| crystal | symmetry | system | theory | volume [Å³ per atom] | measured |
|---|---|---|---|---|---|
| calcite-type ScBO₃ | - | - | DFT-PBE | 10.3 | volume = 9.93 Å³/atom (diffraction) |
| cadmium aluminum chloride (CdAlCl₄) | P-1, #2 | - | r²SCAN+D4 | 27.5 | - |
| lithium barium antimonide (LiBaSb) | I4₁md, #109 | - | HSEsol | 31.0 | LiBaSb (P63/mmc): volume = 31.22 Å³/atom (293 K, diffraction) |
| B1 ScN | - | +1% uniaxial strain along [001] | PET-OMAD-S (machine-learned potential) | 11.2 | unstrained ScN (Fm-3m): volume = 11.39 Å³/atom (diffraction) |
| Li2GaBSe4 | I-4 | - | DFT-HSE06 | 20.7 | - |
| molybdenum ruthenium nitride (Mo₇RuN₈) | P-3m1, #164 | -1.5% biaxial strain in the (0001) plane | DFT-PBEsol | 9.6 | - |
| LiZnPS₄ | I-4, #82 | - | optB86b-vdW | 21.0 | volume = 20.96 Å³/atom (diffraction) |
| NiSi₃P₄ | I-42m, #121 | -1% biaxial strain in the (001) plane | PET-MAD-S 1.6+D3(BJ) (machine-learned potential) | 16.8 | unstrained NiSi3P4 (I-42m): volume = 17.22 Å³/atom (diffraction) |
| L12 YIn₃ | - | -1.5% biaxial strain in the (001) plane | DFT-r2SCAN | 24.1 | unstrained YIn3 (Pm-3m): volume = 24.33 Å³/atom (diffraction) |
| ordered Mg₀.₄Zn₀.₆Se | R3m, #160 | - | DFT-r2SCAN | 24.1 | - |
| Zr2Tc3Co | R-3m | - | DFT-r2SCAN | 16.3 | - |
| SbBO3 | I41 | - | DFT-PBE | 39.9 | - |
| B₄AsN₃ | P-43m, #215 | - | DFT-PBE | 7.8 | - |
| Sc₄InB₂N₇ | Cm, #8 | -1% biaxial strain in the (001) plane | DFT-PBE | 11.7 | - |
| sodium tantalum niobium oxide (Na₂TaNbO₆) | R3, #146 | - | r²SCAN+rVV10 | 11.8 | - |
| VGa₂ intermetallic | P6/mmm, #191 | - | DFT-PBEsol | 14.1 | - |